Within r²SCAN, Na<sub>3</sub>AgCl<sub>4</sub> in I4/mmm, No. 139 is found to have a conduction-band effective mass parallel to the ab plane of 0.40 m₀ and an electron effective mass along the c axis of 0.51 m₀. Within r²SCAN, Hf2Mo2C3N in Pmmm is found to have a density of 10.87 g/cc, an average distance from each atom to its closest neighbor of 2.173 angstrom, an a-axis lattice constant of 3.308 angstrom, a b-axis lattice constant of 4.394 angstrom, a cell length c of 6.297 angstrom and a mean Mo-site bond distance (CN = 6) of 2.264 angstrom. ZrTi<sub>2</sub>Te<sub>6</sub> in P-31m, No. 162 was studied in r²SCAN+rVV10, where its density of states within about 0.2 eV of the Fermi energy equals 0.396 states/eV per atom, its isotropic shear modulus μ (Hill approximation) equals 20.05 GPa, its Young's modulus (Voigt–Reuss–Hill average) equals 49.19 GPa, its stiffness matrix element C11 equals 78.30 GPa, its stiffness matrix element C12 equals 19.16 GPa and its stiffness matrix element C13 equals 14.12 GPa. K<sub>2</sub>ScTlCl<sub>6</sub> in R3, No. 146 was studied in r²SCAN (remark: doubtful: it includes the strain energy of another functional's geometry), where its formation enthalpy equals -2.12 eV/atom. Within DFT-LDA, CO<sub>2</sub> in P4<sub>2</sub>/mnm, No. 136 (at 2 GPa) is found to have a lowest zone-center optical phonon frequency (negative if imaginary) of 146.7 cm-1. Within r²SCAN, HfZrC in C2/m, No. 12 is found to have a N(E<sub>F</sub>) with SOC of 0.62 per eV per atom and an atomisation energy per atom including spin-orbit effects of 7.12 eV/atom. Within r²SCAN shifted to the HSE06 gap, SrTa<sub>2</sub>N<sub>4</sub> in Cmcm, No. 63 is found to have a computed blueshift of the absorption onset from the bandgap of 0.32 eV, a direct optical absorption onset E<sub>onset</sub> at 10 μm⁻¹ of 2.37 eV, a direct optical absorption coefficient α at λ = 589 nm of 4.3 per μm and an ideal PCE at 0.5 μm absorber thickness (direct transitions only) of 23.1 %. Measurements on NaVO3 (C2/c) find a band gap of 3.1 eV (powder, 295 K, diffuse reflectance). Within HSE, alpha-NaVO3 in C2/c is found to have a computed E<sub>g</sub>^dir of 4.90 eV. Ca<sub>2</sub>ScMn<sub>6</sub>Si<sub>6</sub> in I4/mmm, No. 139 was studied in r²SCAN, where its atomic volume equals 16.8 Å³/atom. Within r²SCAN, WGaSi in P4/nmm, No. 129 is found to have a maximum local magnetic moment of 0.32 μB, a magnetization of 0.00 T, an unsigned degree of spin polarisation at E<sub>F</sub> of 0.00 % and a magnetic energy difference ΔE = E<sub>other</sub> − E<sub>FM</sub> (lowest-energy other order) of -15 meV per magnetic atom. Pnnm CrB4(101) on F-43m ZnS(110), fit 2 was studied in r²SCAN+rVV10 (remark: this method failed a lab check: work of separation), where its work of separation per unit area equals 0.865 J/m2. Sc<sub>5</sub>Sb<sub>4</sub>S in I4/mmm, No. 139 was studied in r²SCAN, where its resistivity–mean free path product along the worst axis equals 60.5 ×10⁻¹⁶ Ω m². La<sub>2</sub>In<sub>5</sub>Sn in Pbam, No. 55 was studied in r²SCAN, where its small-sphere absorption in water over the 400–700 nm range equals 16 μm²/μm³ and its small-sphere absorption in water over the 700–1350 nm range equals 3.6 μm²/μm³. ZrTiSi in P-62m, No. 189 was studied in DFT-LDA, where its density of states within about 0.2 eV of the Fermi energy equals 0.697 states/eV per atom. Si3C in P-4m2 (+1.6% biaxial strain in the (001) plane) was studied in GGA-PBEsol, where its density of states within about 0.2 eV of the Fermi energy equals 0.119 states/eV per atom, its intraband plasma frequency ω<sub>p</sub> (isotropic average) equals 1.628 eV, its unscreened plasma energy in the basal plane equals 1.782 eV, its directionally averaged resistivity–mean free path product equals 86.30 10⁻¹⁶ Ω m², its (ρλ)_ab equals 73.79 10⁻¹⁶ Ω m² and its ρ<sub>0</sub> × λ (∥ c) equals 130.6 10⁻¹⁶ Ω m². Within GGA-PBEsol, Mn5Fe4Ni in P4/mmm is found to have a computed band-gap energy of 0.00 eV. BaPbHgO2I2 in Cm was studied in r²SCAN+rVV10, where its energy above hull (E<sub>hull</sub>) equals 1 meV per atom, its atomisation energy per atom equals 3.58 eV/atom, its density equals 7.24 g/cc and its ΔE<sub>f</sub> with SOC equals -1.435 eV/atom. Within r²SCAN with HSE06 band edges, WSi<sub>2</sub>/Si(111), with interfacial Zn (remark: this method failed its lab check) is found to have a Schottky barrier Φ<sub>n</sub> of 0.82 eV and a Schottky barrier Φ<sub>p</sub> of 0.30 eV. Within r²SCAN, Rb<sub>2</sub>NaNbF<sub>6</sub> in P2<sub>1</sub>/c, No. 14 is found to have a formation enthalpy of -3.08 eV/atom. Within HSE, Y<sub>3</sub>BiO<sub>6</sub> in R-3, No. 148 (remark: doubtful: it includes the strain energy of another functional's geometry) is found to have a formation enthalpy of -3.06 eV/atom. Sb on S's site in La3SbS6 in Cmc21 (site 8b at 0.16 0.24 0.78) was studied in DD-RSH-CAM (remark: further charges may be stable), where its (+3/+1) charge transition level above the VBM equals 0.65 eV, its (+3/+1) charge transition level below the CBM equals 1.53 eV, its (+1/-1) charge transition level above the VBM equals 1.27 eV and its (+1/-1) charge transition level below the CBM equals 0.92 eV. Within r²SCAN, FeNi (0 0 1) in C2/m, No. 12 (outermost layer Ni, subsurface Fe) is found to have a local magnetic moment of the topmost Ni atoms of 0.93 μB and a local magnetic moment of the topmost Fe atoms of 3.00 μB. Within r²SCAN, Pd<sub>6</sub>CuSb<sub>2</sub> in C2/m, No. 12 is found to have an average Bader charge of Pd of -0.24 e, an average Bader charge of Cu of 0.26 e and an average Bader charge of Sb of 0.59 e. Nb<sub>2</sub>CuCS<sub>2</sub> in P3m1, No. 156 was studied in r²SCAN (remark: without LO-TO splitting), where its highest optical phonon frequency at Γ equals 614 cm-1. Hf<sub>2</sub>Co<sub>3</sub>CuAl<sub>2</sub> in P3m1, No. 156 was studied in r²SCAN, where its N_5d(E<sub>F</sub>) of Hf in states/(eV·Hf atom) equals 0.58, its N_3d(E<sub>F</sub>) of Co in states/(eV·Co atom) equals 0.51, its N_3d(E<sub>F</sub>) of Cu in states/(eV·Cu atom) equals 0.096 and its N_3p(E<sub>F</sub>) of Al in states/(eV·Al atom) equals 0.42. Within HSE06 + spin-orbit coupling, electrons in CaY2Te4 in P2/m is found to have a (PF/τ)_max (300 K, abs(S) ≥ 100 μV/K) of 6.3 ×10¹⁰ W/(m K² s) and a (PF/τ)_max (600 K, abs(S) ≥ 100 μV/K) of 27 ×10¹⁰ W/(m K² s). ZrAl3-type Pd3In in I4/mmm was studied in WC (remark: doubtful: the average over energy may be far from the value at the Fermi level itself, and can even change the other way), where its density of states within about 0.2 eV of the Fermi energy equals 0.475 states/eV per atom. Within r²SCAN with HSE06 band edges, the O vacancy (V<sub>O</sub>) in MgZn<sub>7</sub>O<sub>8</sub> in Cm, No. 8 (crystallographic site 2a located at 0.28, 0, 0.67) (remark: further charges may be stable) is found to have a (+2/0) charge transition level above the VBM of 1.65 eV and a (+2/0) charge transition level below the CBM of 1.17 eV. Within r²SCAN, ZrPtIn<sub>2</sub> in Cmcm, No. 63 is found to have a small-sphere absorption in water over the 400–700 nm range of 15 μm²/μm³ and a small-sphere absorption in water over the 700–1350 nm range of 4.3 μm²/μm³. Within a model fitted to full electron-phonon transport (PBEsol, on bands fitted to HSE06's), zinc-blende MgSe in F-43m is found to have an n-type PF_max (averaged over directions, model fitted to full electron-phonon matrix elements) of 3.6 μW/(cm K²). Within r²SCAN, Sr4Ir3C5 in C2/m is found to have a CIELAB lightness of 65, a redness (a*) of 0.00, a CIELAB b* of -1 and a CIELAB chroma C* of 1. PbAs in C2/m, No. 12 was studied in rev-vdW-DF2, where its atomic volume equals 30.4 Å³/atom.